Simulation summary

r²SCAN+rVV10 with HSE06 band edges run on cubic iridium triphosphide (100) on an orthorhombic strontium bismuth tantalate (100) substrate finished: valence offset (film less substrate) = 3.76 eV, conduction offset (film less substrate) = 0.72 eV
AM05 run on PdSr3Ca (I4mm, no. 107) finished: density of states within about 0.2 eV of the Fermi level = 0.744 states/eV per atom
r2SCAN run on MnHf2Si2 (P4/mbm, no. 127) finished: field gradient Vzz (Hf) = 6.46 ×10²¹ V/m², field gradient's asymmetry (Hf) = 0.88, quadrupole coupling size (Hf) = 526 MHz, highest NQR line (Hf) = 103 MHz, field gradient Vzz (Mn) = -0.64 ×10²¹ V/m², field gradient's asymmetry (Mn) = 0.00
r²SCAN with HSE06 band edges run on α-terbium(III) sulfide, Tb-site Zr (Zr_Tb), 4c position, (x, y, z) = (0.01, 0.25, 0.19), growth chemical potentials minimizing the defect's E_form finished: formation energy with Fermi level at valence band top (charge +1) = -1.27 eV, formation energy with Fermi level at valence band top (charge 0) = 0.04 eV
r2SCAN run on Pt9Na3B5 (Cmcm, no. 63) finished: electrons per atom (filled shells, Pt 5d) = 8.9, band centre from the Fermi level (filled shells, Pt 5d) = -4.10 eV, electrons per atom (filled shells, B 2p) = 2.6, band centre from the Fermi level (filled shells, B 2p) = -5.23 eV
PBEsol run on In2PtAg (P4/mmm) finished: bulk modulus = 108 GPa
r²SCAN + spin-orbit coupling run on LaCuOS (P4/nmm), electrons finished: Seebeck coefficient at 300 K (doping 1e+18 per cm³) = -478 μV/K, Seebeck coefficient at 300 K (doping 1e+19 per cm³) = -283 μV/K, Seebeck coefficient at 300 K (doping 1e+20 per cm³) = -112 μV/K, Seebeck coefficient at 300 K (doping 1e+21 per cm³) = -21 μV/K
r2SCAN run on Ag6Ca2Ba (P6/mmm, no. 191) finished: mean Bader basin volume (Ba) = 25.8 Å³, mean Bader basin volume (Ca) = 15.7 Å³, mean Bader basin volume (Ag) = 28.5 Å³
r2SCAN run on Al2Zn3Mg2 (C2/m, no. 12) finished: reflectance (450 nm) = 87 %, reflectance (550 nm) = 85 %, reflectance (633 nm) = 78 %, reflectance (650 nm) = 78 %
AM05 run on Pt3Ta (P21/m, no. 11) finished: volume = 15 Å³ per atom [measured: volume = 15.35 Å³/atom (diffraction)]
r2SCAN run on Y3Mg2Au4 (Amm2) finished: mean Bader basin volume (Y) = 16.2 Å³, mean Bader basin volume (Mg) = 7.4 Å³, mean Bader basin volume (Au) = 33.9 Å³
PBEsol+SOC run on Cs2IrF6 (P-3m1) (remark: doubtful) finished: largest spin moment on one atom = 0.208 μB, largest orbital moment on one atom, in size = 0.396 μB
G0W0 with spin-orbit coupling run on MgCd2Te3 (Cc) finished: calculated band gap = 2.3 eV
r²SCAN+U shifted to the HSE06 gap run on RaFeOsO6 (P312) finished: refractive index at long wavelengths = 2.31, electronic permittivity = 5.35, refractive index at 589 nm = 2.54, birefringence at long wavelengths = 0.088, birefringence at 589 nm = 0.121, onset of direct absorption at 1 per μm = 1.32 eV
r2SCAN run on Ni6AlB3 (Cmc21) finished: states at the Fermi level = 0.41 per eV per atom
PET-OMat-S (machine-learned potential) run on CaFe2SiP (I4mm), (100) surface, 5.8 Å film finished: surface energy = 1.7 J/m²
PET-MAD-S 1.6 (machine-learned potential) run on Ge2Sn2Si3C (Amm2) finished: transverse speed of sound in a polycrystal = 3.034 km/s, elastic Debye temperature = 361.6 K
r²SCAN with HSE06 band edges run on ZnBaAsF (P4/nmm, no. 129), Ba-site K (K_Ba) finished: transition level above valence band (0/-1) = 0.04 eV, transition level below conduction band (0/-1) = 0.97 eV
r2SCAN run on In4SrBa3N4 (I4mm, no. 107) finished: volume = 23 Å³ per atom
r²SCAN + spin-orbit coupling run on Y2TiAl3 (R-3m) finished: orbital moments (spins along a, Ti) = -0.008 μB
HSE06 run on ZrCuIn2 (P4/mmm) finished: elastic constant C13 = 66.57 GPa, elastic constant C33 = 167.1 GPa, elastic constant C44 = 67.55 GPa, Poisson's ratio (Hill average) = 0.252, longitudinal speed of sound in a polycrystal = 4.629 km/s, transverse speed of sound in a polycrystal = 2.665 km/s
r2SCAN run on CrTiB4 (P6/mmm, no. 191) finished: bulk modulus = 245 GPa
r²SCAN and HSE06 run on V2Ag2O7 (C2/m, no. 12) finished: static dielectric constant = 12
r2SCAN run on Ga5C (C2/m) finished: density = 5.34 g/cm³, energy above competing phases = 396 meV/atom, cohesive energy = 3.24 eV/atom, states at Fermi level = 0.19 per eV per atom